Simulation summary

HSEsol predicts that Zn4SnS6 (space group C222) has a total magnetic moment per atom of 0.00 μB per atom.

r2SCAN+U predicts that BaCeCl5 (space group C2/c, no. 15) has a total magnetic moment per atom of 0.14 μB per atom.

r2SCAN+U predicts that Ba3MgMo2O9 (space group C2, no. 5) has a total magnetic moment per atom of 0.00 μB per atom.

r2SCAN+U+rVV10 gives ordered Hf0.5Ti0.5Cl3 (space group P-31c, no. 163) a total magnetic moment per atom of 0.00 μB per atom.

DFT-r2SCAN gives Li3Ni2H7 (space group I4/mmm, no. 139) a total magnetic moment per atom of 0.00 μB per atom.

r2SCAN+rVV10 predicts that CoNi2Zn2P2S2 (space group Amm2, no. 38) (remark: the magnetic order is undecided) has a total magnetic moment per atom of 0.03 μB per atom.

DFT-r2SCAN gives Li2CaPaS4 (space group I-4m2, no. 119) a total magnetic moment per atom of 0.12 μB per atom.

r2SCAN+rVV10 gives HgAlSiAs3 (space group C222) a total magnetic moment per atom of 0.00 μB per atom.

HSE03 predicts that LaMnFeSi2 (space group I-4m2) has a total magnetic moment per atom of 1.38 μB per atom.

DFT-r2SCAN gives ordered MnGa0.5Al0.5 (space group I4/mmm, no. 139) a total magnetic moment per atom of 0.00 μB per atom.

r2SCAN+U predicts that NaUICl4 (space group C2/m, no. 12) has a total magnetic moment per atom of 0.29 μB per atom.

DFT (LDA) gives a (0001) film of Co3Pd (about 8 Å thick, with Cu for the outermost Pd) a total magnetic moment per atom of 1.32 μB per atom.

DFT-r2SCAN predicts that AgCdGaTe3 (space group I-42d, no. 122) has a total magnetic moment per atom of 0.00 μB per atom.

DFT (LDA) gives CrIr5 (space group Cmmm, no. 65) a total magnetic moment per atom of 0.13 μB per atom.

DFT-r2SCAN predicts that Sm2O2Se (space group P-3m1) (remark: 4f moments left out) has a total magnetic moment per atom of 0.00 μB per atom.

r2SCAN+U+rVV10 predicts that TlHgVCl4 (space group P21/m) has a total magnetic moment per atom of 0.29 μB per atom.

r2SCAN-L gives hexagonal FeGe (space group P6/mmm, no. 191) a total magnetic moment per atom of 0.88 μB per atom. In the lab, FeGe (cubic B20, P213) shows a saturation moment per atom of 0.5 μB.

HSE12s predicts that the (100) surface of Mn2Sn3O8 (space group C2/m, no. 12) (10.0 Å thick film) has a total magnetic moment per atom of 0.77 μB per atom.

r2SCAN+U predicts that Sr6FeRu2O12 (space group C2/m) has a total magnetic moment per atom of 0.48 μB per atom.

r2SCAN+D4 gives stibioclaudetite (SbAsO3) a total magnetic moment per atom of 0.00 μB per atom.

DFT-r2SCAN gives Ac2Pu2O7 (space group Fd-3m, no. 227) a total magnetic moment per atom of 0.36 μB per atom.

DFT-r2SCAN gives La6AlGe2 (space group Immm, no. 71) a total magnetic moment per atom of 0.06 μB per atom.

DFT-r2SCAN predicts that ordered CaHg0.5Zn0.5Se2 (space group I-42m, no. 121) has a total magnetic moment per atom of 0.00 μB per atom.

r2SCAN+U predicts that Na14Mn2O9 (space group P-3) has a total magnetic moment per atom of 0.40 μB per atom.

DFT-r2SCAN predicts that Sr12Sn4N3 (space group P4/mmm, no. 123) has a total magnetic moment per atom of 0.07 μB per atom.

HSE06+D3 gives CuGa2AsS2 (space group I-4m2, no. 119) a total magnetic moment per atom of 0.00 μB per atom.

DFT-r2SCAN predicts that Li2RuO3 (space group C2/m, no. 12) (remark: the magnetic order is undecided) has a total magnetic moment per atom of 0.33 μB per atom.

r2SCAN+rVV10 predicts that Sc2(SeO3)3 (space group R3m) has a total magnetic moment per atom of 0.00 μB per atom.

r2SCAN+U gives NiW2O6 (space group Fm-3m) (remark: the magnetic order is undecided) a total magnetic moment per atom of 0.00 μB per atom.

r2SCAN+rVV10 predicts that Cu2(NO3)4·5H2O (space group C2/c, no. 15) has a total magnetic moment per atom of 0.00 μB per atom.

DFT-r2SCAN predicts that NpCo2 (space group R3m, no. 160) has a total magnetic moment per atom of 0.00 μB per atom.

DFT-r2SCAN predicts that Sc6Fe16Ga7Ge (space group Fm-3m, no. 225) has a total magnetic moment per atom of 1.37 μB per atom.